DFT results

SCAN+rVV10 gives tetragonal chromium boride Cr5B3 [I4/mcm] a volume of 8.9 Å³/atom. Measurements on Cr5B3 (I4/mcm) find a volume of 9.18 Å³/atom (diffraction).
r2SCAN+U gives ScGaCr2O6 [R3] (at 300 K) a lattice thermal conductivity (a) of 17 W/(m K), a lattice thermal conductivity (b) of 17 W/(m K) and a lattice thermal conductivity (c) of 16 W/(m K).